Computed values

Formula; Symmetry; Case; measured; Theory; Remark; Result
amorphous C56H44 (mass density 1.779 g cm⁻³); -; -; -; r2SCAN+rVV10; a learned potential made the glass; "harmonic heat capacity (100 K) 0.247 J/(g K); harmonic heat capacity (150 K) 0.435 J/(g K); harmonic heat capacity (200 K) 0.628 J/(g K); harmonic heat capacity (250 K) 0.827 J/(g K); harmonic heat capacity (300 K) 1.03 J/(g K); harmonic heat capacity (400 K) 1.41 J/(g K)"
In7Te10; R32; -; -; r2SCAN+rVV10; -; "elastic constant (C11) 33.1 GPa; elastic constant (C12) 11.1 GPa; elastic constant (C13) 12.1 GPa; elastic constant (C33) 46.9 GPa; elastic constant (C44) 12.3 GPa; elastic constant (C14) -1.4 GPa"
La2O2Te; I4/mmm; -; a = 4.119, c = 13.085 Å (powder X-ray diffraction); r2SCAN; -; "lattice constant a 4.131 Å; lattice constant c 13.159 Å"
KScHBP2O9; P-1; -; -; r2SCAN; -; "mean Bader charge (K) 0.89 e; mean Bader charge (Sc) 2.22 e; mean Bader charge (H) 0.62 e; mean Bader charge (B) 2.46 e; mean Bader charge (P) 3.90 e; mean Bader charge (O) -1.55 e"
Cs2HgI4; P21/m; -; -; HSE06; -; theoretical band gap 2.8 eV
ZnTe; -; titanium-for-zinc substitution; -; r2SCAN+rVV10 with HSE06 band edges; -; "transition level above valence band (+2/+1) 0.15 eV; transition level below conduction band (+2/+1) 2.17 eV; transition level above valence band (+1/0) 0.77 eV; transition level below conduction band (+1/0) 1.55 eV"
Ti4MoRu3; P4/mmm; -; -; LDA; -; density of states within about 0.2 eV of the Fermi level 0.635 states/eV per atom
In6Sn; R-3; -; -; r2SCAN; -; "electrons per atom (filled shells, In 5s) 1.3; band centre from the Fermi level (filled shells, In 5s) -4.73 eV; electrons per atom (filled shells, In 5p) 1.7; band centre from the Fermi level (filled shells, In 5p) -3.49 eV; electrons per atom (filled shells, Sn 5s) 1.5; band centre from the Fermi level (filled shells, Sn 5s) -6.76 eV"
ordered Cd0.25Hg0.75S; Pmn21; gold-for-cadmium substitution, 1 in 4; -; r2SCAN; doubtful; "net spin moment of the cell 0.249 μB; largest spin moment on one atom 0.060 μB"
Cu3S2Cl2; P2/m; -; -; r2SCAN; -; "mean Bader charge (Cu) 0.69 e; mean Bader charge (S) -0.39 e; mean Bader charge (Cl) -0.65 e"
Ta2AlC (0001) (P63/mmc) deposited on silver zinc tin sulfide (103) (I-42m); -; -; -; r2SCAN+rVV10 with HSE06 band edges; this method failed a lab check: a barrier's change between two metals on one substrate; "electron barrier 0.89 eV; hole barrier 0.44 eV"
MgNiP2O7; P-1; -; -; r2SCAN+U; -; bulk modulus 120 GPa